We ran optB86b-vdW on PtSb2 [Fm-3m] and found that its volume is 24.0 Å³/atom. In experiments on PtSb2 (Pa-3), the volume is 22.28 Å³/atom (diffraction). We ran HSE on ordered Ba0.5Sr0.5 [P-3m1] and found that its volume is 62.8 Å³/atom. We ran r²SCAN on ordered In0.75Al0.25 [P4/mmm] and found that its volume is 23.9 Å³/atom. When CuLa2ScTe5 [Cmc21] is calculated with r2SCAN+rVV10, the volume is 29.0 Å³/atom.